Simulation summary

Formula  Symmetry  Case  Functional  Remark  Result  observed
rock-salt AgBr  Fm-3m  -  PET-OMAD-S (machine-learned potential)  -  shear modulus (Hill average) 9.37 GPa; Young's modulus (Hill average) 26.48 GPa; elastic constant C11 74.31 GPa; elastic constant C12 38.92 GPa; elastic constant C44 5.94 GPa; Poisson's ratio (Hill average) 0.413  shear modulus 8.89 GPa (rock salt, 298 K, Hill average of single-crystal constants, ultrasonic pulse), Young's modulus 24.7 GPa, C11 56.1 GPa (NaCl type, single crystal, 300 K, adiabatic), C12 33 GPa (single crystal, 293 K, ultrasonic), C44 7.24 GPa (NaCl type, single crystal, 300 K, adiabatic), Poisson's ratio 0.397 (NaCl type, polycrystal, Voigt average from single-crystal elastic constants)
In3P2Sb  I-4m2  -  PET-OMAD-S (machine-learned potential)  -  shear modulus (Hill average) 23.31 GPa; Young's modulus (Hill average) 61.17 GPa; elastic constant C11 89.69 GPa; elastic constant C12 27.46 GPa; elastic constant C13 44.77 GPa; elastic constant C33 75.29 GPa  -
NbCoPb  F-43m  -  PBE  -  shear modulus (Hill average) 60.81 GPa; Young's modulus (Hill average) 160.2 GPa; elastic constant C11 266.5 GPa; elastic constant C12 85.83 GPa; elastic constant C44 46.42 GPa  -
delafossite CuScO2  R-3m  -  PBEsol  -  shear modulus (Hill average) 47.10 GPa; Young's modulus (Hill average) 127.9 GPa; elastic constant C11 218.5 GPa; elastic constant C12 72.30 GPa; elastic constant C13 109.6 GPa  -
Au2AgIn  P3m1  -  PET-OMAD-S (machine-learned potential)  -  shear modulus (Hill average) 23.32 GPa; Young's modulus (Hill average) 65.31 GPa; elastic constant C11 125.4 GPa; elastic constant C12 90.26 GPa; elastic constant C13 101.7 GPa; elastic constant C33 162.6 GPa  -
LiIO3  P63  -  PBEsol  -  shear modulus (Hill average) 27.82 GPa; Young's modulus (Hill average) 67.55 GPa; elastic constant C11 96.38 GPa; elastic constant C12 34.72 GPa; elastic constant C13 12.67 GPa  shear modulus 22.53 GPa (hexagonal, 298 K, Hill average of measured adiabatic single-crystal elastic constants), Young's modulus 55 GPa, C11 81.24 GPa (hexagonal, single crystal, 298 K, constant electric field), C12 39 GPa (α, hexagonal, single crystal, 293 K, ultrasonic), C13 9.25 GPa (hexagonal, single crystal, 298 K, constant electric field)
cristobalite-type BPO4  I-4  -  PET-OMAD-S (machine-learned potential)  -  shear modulus (Hill average) 59.75 GPa; Young's modulus (Hill average) 131.9 GPa; elastic constant C11 143.8 GPa; elastic constant C12 -38.52 GPa; elastic constant C13 42.00 GPa; elastic constant C33 153.8 GPa  -
layered alpha-LiAlO2  -  biaxially strained by +0.8% in the (11-20) plane  PBEsol  -  shear modulus (Hill average) 101.4 GPa; Young's modulus (Hill average) 245.0 GPa; energy relative to the unstrained cell 1.071 meV/atom; mean in-plane stress, positive in tension 2.734 GPa; Poisson's ratio (Hill average) 0.208  -
rhombohedral Bi  -  1 GPa  PBEsol  -  shear modulus (Hill average) 17.36 GPa; Young's modulus (Hill average) 46.19 GPa; elastic constant C11 84.33 GPa; elastic constant C12 33.97 GPa; elastic constant C13 33.17 GPa; elastic constant C33 51.21 GPa  Bi (R-3m) at ambient pressure: shear modulus 12 GPa (cast), C33 38.2 GPa (single crystal, 298 K, adiabatic); Bi (rhombohedral, R-3m) at ambient pressure: Young's modulus 31.9 GPa; Bi (trigonal, R-3m) at ambient pressure: C12 24.9 GPa (single crystal, 298 K, adiabatic), C13 24.7 GPa (single crystal, 298 K, adiabatic); Bi (α-As type, R-3m) at ambient pressure: C11 63.4 GPa
CsCl-type MgAg  -  -  PET-OMAD-S (machine-learned potential)  -  shear modulus (Hill average) 27.13 GPa; Young's modulus (Hill average) 71.72 GPa; elastic constant C11 80.29 GPa; elastic constant C12 60.40 GPa; elastic constant C44 51.65 GPa; highest zone-centre vibration of the computed cell 245.4 cm⁻¹  C11 84 GPa (B2, single crystal, 298 K), C12 56.35 GPa (single crystal, 300 K, ultrasonic pulse-echo), C44 51.7 GPa (beta', single crystal, 77 K)
CdZn3SeSTe2  P3m1  superlattice with a 1 + 1 repeat  PET-OMat-S+D3(BJ) (machine-learned potential)  -  shear modulus (Hill average) 16.71 GPa; Young's modulus (Hill average) 45.17 GPa; elastic constant C11 71.30 GPa; elastic constant C12 38.56 GPa; elastic constant C13 34.79 GPa; elastic constant C33 101.6 GPa  -
YAlN2  P3m1  -  PET-OMAD-S (machine-learned potential)  -  shear modulus (Hill average) 25.92 GPa; Young's modulus (Hill average) 72.77 GPa; elastic constant C11 175.9 GPa; elastic constant C12 85.06 GPa; elastic constant C13 105.5 GPa; elastic constant C33 197.1 GPa  -
Cu3Al2InO6  C2/m  -  PBEsol  -  shear modulus (Hill average) 64.77 GPa; Young's modulus (Hill average) 171.7 GPa; highest zone-centre vibration of the computed cell 725.5 cm⁻¹; energy of mixing from CuAlO2 and CuInO2 in the R-3m structure 38.23 meV/atom; Poisson's ratio (Hill average) 0.325; longitudinal speed of sound in a polycrystal 6.629 km/s  -
Al2AsP  P3m1  -  PBEsol  -  shear modulus (Hill average) 40.89 GPa; Young's modulus (Hill average) 104.6 GPa; elastic constant C11 139.7 GPa; elastic constant C12 55.59 GPa; elastic constant C13 40.76 GPa  -
GaB3P4  P-43m  -  PET-MAD-S 1.6 (machine-learned potential)  -  shear modulus (Hill average) 111.8 GPa; Young's modulus (Hill average) 265.2 GPa; highest zone-centre vibration of the computed cell 720.7 cm⁻¹; energy of mixing from BP and GaP in the F-43m structure 207.3 meV/atom; Poisson's ratio (Hill average) 0.186; Vickers hardness (empirical estimate) 16.89 GPa  -
Cd3TeSSe  Cm  -  SevenNet-l3i5 (machine-learned potential)  -  shear modulus (Hill average) 13.04 GPa; Young's modulus (Hill average) 35.52 GPa; highest zone-centre vibration of the computed cell 242.9 cm⁻¹; energy of mixing from Cd3S2Se and Cd3Te2Se in the Cm structure 11.43 meV/atom; Poisson's ratio (Hill average) 0.362; longitudinal speed of sound in a polycrystal 3.398 km/s  -
rock-salt KBr  -  -  SevenNet-0+D3(BJ) (machine-learned potential)  -  shear modulus (Hill average) 9.76 GPa; Young's modulus (Hill average) 24.32 GPa; elastic constant C11 40.87 GPa; elastic constant C12 3.49 GPa; elastic constant C44 6.12 GPa; Poisson's ratio (Hill average) 0.246  shear modulus 7.2 GPa (rocksalt), Young's modulus 26.9 GPa (cubic, single crystal), C11 34.5 GPa (293 K), C12 5.8 GPa (adiabatic), C44 5 GPa (NaCl type, single crystal), Poisson's ratio 0.3 (rocksalt)
GaBAs2  P-4m2  -  PBEsol  -  shear modulus (Hill average) 67.15 GPa; Young's modulus (Hill average) 163.5 GPa; elastic constant C11 192.9 GPa; elastic constant C12 28.68 GPa; elastic constant C13 61.18 GPa  -
NbZr2TiN4  P4/mmm  -  PET-OMat-S (machine-learned potential)  -  shear modulus (Hill average) 126.8 GPa; Young's modulus (Hill average) 326.4 GPa; elastic constant C11 513.8 GPa; elastic constant C12 129.8 GPa; elastic constant C13 125.1 GPa; elastic constant C33 515.0 GPa  -
antifluorite Na2Se  -  0.5 GPa  PBEsol  -  shear modulus (Hill average) 15.48 GPa; Young's modulus (Hill average) 39.17 GPa; elastic constant C11 48.63 GPa; elastic constant C12 17.38 GPa; elastic constant C44 15.39 GPa  -
SrZn5  P6/mmm  -  PET-OMAD-S (machine-learned potential)  -  shear modulus (Hill average) 34.10 GPa; Young's modulus (Hill average) 86.67 GPa; elastic constant C11 94.69 GPa; elastic constant C12 41.46 GPa; elastic constant C13 43.42 GPa; elastic constant C33 126.6 GPa  -
Hf2Li  I4/mmm  -  MACE-MPA-0 (machine-learned potential)  doubtful: it relaxed to a cell whose proportions differ from the given one's by over 8%  shear modulus (Hill average) 27.63 GPa; Young's modulus (Hill average) 66.23 GPa; elastic constant C11 153.7 GPa; elastic constant C12 7.36 GPa; elastic constant C13 24.63 GPa; elastic constant C33 23.89 GPa  -
TaRu2Al  P4/mmm  -  MACE-MPA-0 (machine-learned potential)  -  shear modulus (Hill average) 132.0 GPa; Young's modulus (Hill average) 340.2 GPa; elastic constant C11 448.9 GPa; elastic constant C12 174.1 GPa; elastic constant C13 168.5 GPa; elastic constant C33 495.9 GPa  -
TiTaAg2  P-6m2  -  PET-OMAD-S (machine-learned potential)  -  shear modulus (Hill average) 39.62 GPa; Young's modulus (Hill average) 108.4 GPa; elastic constant C11 207.7 GPa; elastic constant C12 154.1 GPa; elastic constant C13 66.78 GPa; elastic constant C33 248.6 GPa  -